Calculated properties

[HSE06] tetradymite (Bi2Te2S): theoretical least direct gap = 0.67 eV, theoretical band gap with spin-orbit coupling = 0.31 eV; vs measured: band gap 0.22 eV (polycrystal, from the Seebeck coefficient against temperature)
[PBE0] Tl2Hg3S4 (thallium mercury sulfide) in C2/c, monoclinic: theoretical least direct gap = 3.29 eV
[HSE06] LaGaTe2 (lanthanum gallium telluride) in P21/m, monoclinic: theoretical least direct gap = 1.57 eV
[HSE06] C6H8N2O2 in P21/c, monoclinic: theoretical least direct gap = 3.20 eV, theoretical band gap with spin-orbit coupling = 3.08 eV
[HSE06] PtSO4 in P42/m, tetragonal: theoretical least direct gap = 4.39 eV, theoretical band gap with spin-orbit coupling = 3.98 eV, theoretical least direct gap with spin-orbit coupling = 4.20 eV
[HSE06] YCuS2 (yttrium copper sulfide) in P212121, orthorhombic: theoretical least direct gap = 2.10 eV, theoretical band gap with spin-orbit coupling = 2.09 eV
[HSE06] Ba2CrO4 (barium chromium oxide) in P21/m, monoclinic: theoretical least direct gap = 3.48 eV
[HSE06] Sr2Sc2O5 (strontium scandium oxide) in C2/m, monoclinic: theoretical least direct gap = 5.29 eV, theoretical band gap with spin-orbit coupling = 5.26 eV
[HSE06] AlPO4 in P21, monoclinic: theoretical least direct gap = 7.44 eV
[GW (G₀W₀@r2SCAN)] BaAgSeF in P4/nmm, tetragonal: theoretical least direct gap = 2.60 eV, quasiparticle weight at valence top = 0.78, quasiparticle weight at conduction bottom = 0.81, theoretical band gap with spin-orbit coupling = 2.51 eV, theoretical least direct gap with spin-orbit coupling = 2.51 eV
[HSE06] Ba3Er2O5Br2 in I4/mmm, tetragonal (remark: 4f levels left out): theoretical least direct gap = 5.25 eV
[HSE06] K3Pr2TmTe6 (potassium praseodymium thulium telluride) in C2/m, monoclinic (remark: 4f levels left out): theoretical least direct gap = 2.48 eV, theoretical band gap with spin-orbit coupling = 1.60 eV, theoretical least direct gap with spin-orbit coupling = 2.36 eV
[r2SCAN] YP5O14 in P1, triclinic: theoretical least direct gap = 6.26 eV
[HSE06] LiMg2AlTe4 (lithium magnesium aluminum telluride) in I-42m, tetragonal: theoretical least direct gap = 3.32 eV
[HSE06] CsMgH3 (cesium magnesium hydride) in P63/mmc, hexagonal: theoretical least direct gap = 4.02 eV
[HSE06] Cs3NaV2Br9 (cesium sodium vanadium bromide) in C2/m, monoclinic: theoretical least direct gap = 0.83 eV